Computed values

Ge, pair made of substitutional B and substitutional Sn (BGe–SnGe) by HSE06 hybrid DFT (remark: shallow levels aren't counted) → lowest-energy charge state throughout the bandgap -1 e
Sr3Te2S (#139), missing S atom (VS), in the growth that favours it most by r2SCAN+rVV10 with HSE06 band edges (remark: further charges may be stable) → energy of formation for net charge +2 with the electron chemical potential at the VBM -3.28 eV, energy of formation for net charge +1 with the electron chemical potential at the VBM -2.07 eV, energy of formation for net charge 0 with the electron chemical potential at the VBM 0.14 eV
DyZnTl (P63/mmc) by r2SCAN meta-GGA → main component V_zz of the EFG tensor at Zn 5.26 ×10²¹ V/m², zinc electric field gradient (EFG) asymmetry parameter 0.00, absolute value of the nuclear quadrupole coupling constant of zinc 15.5 MHz, highest-frequency Zn NQR line 4.66 MHz, main component V_zz of the EFG tensor at Tl 13.4 ×10²¹ V/m², thallium electric field gradient (EFG) asymmetry parameter 0.00
cubic HfB12(111)/hexagonal K3Bi(0001) by r2SCAN+rVV10 → shortest film–substrate distance 2.82 Å
K5PdO2I (#123) by r2SCAN+rVV10 → conduction-band effective mass 0.95 m0
Y8Ge5Sn (#82), neutral Sn-on-Ge antisite (SnGe) (site 1 of 2), 28-atom cell by r2SCAN+SOC → D(E) averaged from about 0.4 eV below to about 0.4 eV above E_F 0.387 states/eV per atom
TaVFe2Sb2 (Pm) by r2SCAN meta-GGA → slope of E_g versus pressure 45.5 meV/GPa, theoretical derivative of the band gap with respect to ln V -6.00 eV, theoretical slope of the minimum direct gap vs. ln(V/V_0) -6.74 eV, logarithmic volume derivative of the magnetic moment 13.9, incompressibility K 132 GPa
HfTiAgAu (#99) by r2SCAN meta-GGA (remark: metallic, and in good metals electrons carry most of the heat) → Pugh ratio (K/G) 2.23, longitudinal sound velocity 4.18 km s⁻¹, shear sound velocity 2.22 km s⁻¹, Debye velocity 2.48 km s⁻¹, Debye temperature T_D 280 K, glass limit of κ_lat 0.69 W/(m·K)
VRuSi (#46) by r2SCAN meta-GGA → density of states at the Fermi energy 0.56 per eV per atom
Ni2Cu3Bi3 (#123) by r2SCAN+rVV10 → atomic volume 18.9 Å3/atom
ScNi2Ga (#225) by r2SCAN meta-GGA → SC transition temperature (mu star = 0.10) 0.98 K, SC transition temperature (mu star = 0.16) 0.21 K
V10Ge7 (#162) by HSEsol → D(E) averaged from about 0.4 eV below to about 0.4 eV above E_F 0.490 states/eV per atom
Y2Ni3P (Fmmm) by r2SCAN meta-GGA → avg. Bader vol. (Y) 14.8 Å³, avg. Bader vol. (Ni) 17.3 Å³, avg. Bader vol. (P) 20.5 Å³
Y10PN (P2/m) by PET-OMat-S (machine-learned potential) → lowest ω_opt(Γ) (< 0 if imaginary) 35.36 cm-1
Ni2SnO4 (#227) by GGA-PBEsol (remark: not the ground state) → magnetic moment 0.57 μB/atom
Sr3Ca5Mn5Ti3O24 (#1) by HSE06 hybrid DFT → theoretical E_g 2.30 eV
Zr3Ni4Bi2Sb2 (#121), holes by r2SCAN + spin-orbit coupling (remark: The undoped crystal's own electrons and holes change the coefficient by 10 μV/K or more up to 10¹⁸ per cm³ at 600 K and up to 10¹⁹ at 900 K, and the second set's often at heavier doping and lower temperature too. Those values, of which some even have their sign reversed, hang on the gap, and on giving electrons and holes the same relaxation time. HSE06 gives these bands a gap of 0.59 eV) → peak thermoelectric power factor per relaxation time at 300 K 8.6 ×10¹⁰ W/(m K² s), peak thermoelectric power factor per relaxation time at 600 K 16 ×10¹⁰ W/(m K² s), peak thermoelectric power factor per relaxation time at 900 K 25 ×10¹⁰ W/(m K² s)
Y3LuGa4 (Cm) by GGA-PBEsol → formation energy -0.68 eV per atom
Tb2MgIr2 (#15) by r2SCAN meta-GGA → formation energy -0.80 eV per atom
NaBiMgS3 (#11) by r2SCAN meta-GGA → theoretical E_g 2.10 eV
YbMnSb2 (#129) by r2SCAN meta-GGA → logarithmic volume derivative of the magnetic moment 0.26, incompressibility K 44.2 GPa
AgCd2InS4 (#121), at 6 GPa by GW (G0W0@HSE06) → theoretical E_g 2.11 eV
K2PdS8O26 (#2) by r2SCAN meta-GGA → energy above hull (E_hull) 0.0 meV atom⁻¹, cohesive energy (E_coh) 4.13 eV per atom, density ρ 2.62 g/cm^3
CdZn3Se2Te2 (#8), +1.2% biaxial strain in the (001) plane by HSE06 hybrid DFT → longest Cd bond length in the first coordination shell 2.819 Å, (001) out-of-plane strain -1.183 %
Sr3EuIrO6 (#167), Mössbauer hyperfine parameters of 193Ir by r2SCAN meta-GGA → Ir isomer shift δ (vs. Ir metal) -1.53 mm/s
cubic Si(111)/hexagonal perovskite Ba5Ta4O15(0001) by r2SCAN+rVV10 → shortest film–substrate distance 3.31 Å
SrCaZn2Ga2 (#164) by r2SCAN meta-GGA → bulk modulus K 49 GPa
MgGaN (#129) by r2SCAN meta-GGA → imaginary part of the dielectric constant due to interband transitions at 0.5 eV 11, imaginary part of the dielectric constant due to interband transitions at 0.75 eV 4.3, imaginary part of the dielectric constant due to interband transitions at 1 eV 1.7, imaginary part of the dielectric constant due to interband transitions at 1.25 eV 1.1, imaginary part of the dielectric constant due to interband transitions at 1.5 eV 0.83, imaginary part of the dielectric constant due to interband transitions at 2 eV 1.5
Ba2ZnS3 (Pnma) by r2SCAN+rVV10 → F_vib(50 K) 29 meV atom⁻¹, F_vib(100 K) 25 meV atom⁻¹, F_vib(200 K) 4 meV atom⁻¹, F_vib(298 K) -28 meV atom⁻¹, F_vib(600 K) -168 meV atom⁻¹, F_vib(1000 K) -414 meV atom⁻¹
CsRbAuF6 (#8), +3% biaxial strain in the (010) plane by GGA-PBEsol (remark: without LO-TO splitting) → highest phonon wavenumber at q = 0 (without LO–TO splitting) 569 cm-1
orthorhombic SiSe2, -1.5% biaxial strain in the (001) plane by DFT-LDA (remark: doubtful: it relaxed to a cell whose proportions differ from the given one's by over 8%) → atomic volume 25.0 Å3/atom; vs measured: unstrained SiSe2 (Ibam): volume = 28.25 Å³/atom (diffraction)
rhombohedral perovskite LaAlO3, pair made of N replacing O and interstitial H (N_O–H_i) by r2SCAN meta-GGA → charge-state transition level (4+/5+) referenced to the VBM -0.04 eV, charge-state transition level (2-/0) referenced to the VBM 4.29 eV